DFT results

[r²SCAN+rVV10] PbAl2S4 [I-4]: mean atomic volume = 23.6 A^3/atom
[PBEsol+DMFT at 600 K] NaV2O4 [Cmcm], double counting: following, kelvin: 600: magnetic-ion contribution to the states at the poorer edge of the DMFT gap (0 if there is no gap or a wide band sets it) = 0.0 %
[PBE] alpha-CaF2, at 8 GPa: electron band mass = 0.56 m_0
[r2SCAN] Ca2AuPb [P4/mmm]: intrinsic resistivity at 300 K = 17.0 uOhm cm
[PBE] Ti [Fm-3m]: density of states within about 0.2 eV of the Fermi energy = 1.728 states/eV per atom, Fermi-surface average of v_F = 3.375 10⁵ m/s, directionally averaged bare plasma frequency = 5.758 eV, ⟨ρλ⟩ (orientational average) = 5.490 10⁻¹⁶ Ω m² [lab value: Ti (P63/mmc): plasma energy 2.52 eV (Drude fit by eye to infrared optical constants)]
[AFQMC on cohesion (against r²SCAN)] wurtzite BeO: AFQMC correction to E_coh = -0.11 eV per atom
[r2SCAN] S2N2 [P21/c]: calculated lowest direct bandgap = 3.36 eV
[r²SCAN+U] FeAsO4 [P21/c]: E_form = -1.51 eV per atom